compound  symmetry  case  experiment  theory  remark  result
GaBAs₂  R3m  -1.5% (0001) biaxial strain  -  DFT (PBEsol)  -  volume 17.5 Å³ per atom
anti-NiAs-type NbN  -  neutral Nᵢ, 36-atom cell, Nb-rich growth conditions  -  PET-MAD-S 1.6 (machine-learned potential)  -  formation energy 7.08 eV
LaOs2Al2  I4/mmm  -  -  DFT (r2SCAN)  -  volume 19.3 Å³ per atom
3R-ZrCl₂  R3m  -  -  r²SCAN+D4  -  calculated band gap 1.04 eV
cesium rubidium bismuth fluoride CsRb₂BiF₆  Pmmm  -  -  hybrid DFT (HSE06)  -  volume 20.8 Å³ per atom
AgBi2MgO6  R3  -  -  DFT (r2SCAN)  -  volume 13.7 Å³ per atom
MgSnN2  I-42d  -  -  DFT (r2SCAN)  -  volume 13.9 Å³ per atom
AgSb₂Se₃Br  C2/m  -  -  r²SCAN+rVV10  -  formation energy -0.29 eV per atom
Be2C  Fm-3m  -  Young's modulus 314.4 GPa (CaF2 type), Poisson's ratio 0.1 (ceramic, 298 K, hot pressed, 92% dense, 90-96% pure)  PET-OMAD-S (machine-learned potential)  -  shear modulus (Hill average) 216.5 GPa; Young's modulus (Hill average) 473.8 GPa; elastic constant C11 549.0 GPa; elastic constant C12 17.43 GPa; elastic constant C44 188.7 GPa; Poisson's ratio (Hill average) 0.094
Mn-Ru-Pd compound Mn₄RuPd₃  I4/mmm  double counting: fixed, kelvin: 600  -  PBEsol+DMFT at 600 K with a fixed double counting  -  magnetic ions' share of the states at the poorer edge of the gap by DMFT, taken as 0 if there is no gap or a wide band sets it 0.0 %; mean lasting moment of the Mn atoms by DMFT 3.8 μB
otavite (CdCO₃)  R-3c  -3.6% (10-10) biaxial strain, out-of-plane dimension fixed  -  DFT (PBE)  -  static dielectric constant 12.4
hexagonal diamond Si  P63/mmc  -  Si (Fd-3m): volume 20.02 Å³/atom (298 K, diffraction)  SCAN  -  volume 20.1 Å³ per atom
calcium lead telluride CaPb₄Te₅  I4/mmm  -  -  r²SCAN+rVV10  -  magnetic moment 0.00 μB per atom
K2ZnO2  Ibam  -  -  the Bethe-Salpeter equation (on r²SCAN's bands)  -  binding energy of the lowest singlet exciton by the Bethe-Salpeter equation 0.568 eV; height of the first bright exciton above the lowest singlet 0.000 meV; total oscillator strength of the first bright exciton 0.50 per nm³; best-polarised oscillator strength of the first bright exciton 1.5 per nm³; height of the lowest singlet exciton above the lowest triplet 184.3 meV
Au-Pb-Bi compound AuPbBi  P4/nmm  -  -  phonons alone in r²SCAN, at 300 K  -  mean free path of electrons at 300 K in r2SCAN 7.0 nm
NaMoO₃F  P2₁/m  -  -  hybrid DFT (HSE06)  without LO-TO splitting  highest zone-center phonon 1051 cm⁻¹
Na2CoS2  P-4m2  -  -  r²SCAN linear response, Monte Carlo  -  Néel temperature by linear response 180 K
alpha-TeO2  P41212  -  smallest direct gap 3.79 eV (alpha-TeO2 (paratellurite), powder, diffuse reflectance spectroscopy)  r²SCAN+U  -  calculated least direct gap 3.50 eV
lithium mercury chloride Li₂HgCl₄  I-42m  -  -  LDA, for one domain at 0 K  -  size of the longitudinal piezoelectric coefficient d along c 0.0 pC/N
titanium silicide TiSi₂  I4/mmm  -  -  WC  -  density of states within about 0.2 eV of the Fermi level 0.785 states/eV per atom; mean Fermi velocity 4.250 10⁵ m/s
CdZnTi2O6  R3  -  -  DFT (r2SCAN)  -  density 5.66 g/cm³; energy above competing phases 48 meV/atom; cohesive energy 5.45 eV/atom
CaMgNH  P3m1  -  -  DFT (r2SCAN)  -  density 2.37 g/cm³; energy above competing phases 25 meV/atom; cohesive energy 3.57 eV/atom
rhombohedral BaBiO3  R-3  -  BaBiO3 (orthorhombic): density 7.88 g/cm³  r²SCAN+rVV10  -  density 7.99 g/cm³; cohesive energy 4.73 eV/atom
CaCP₂  R-3m  -  -  DFT (PBEsol)  doubtful  mean electronic relative permittivity 9.458; long-wavelength refractive index (mean over directions) 3.075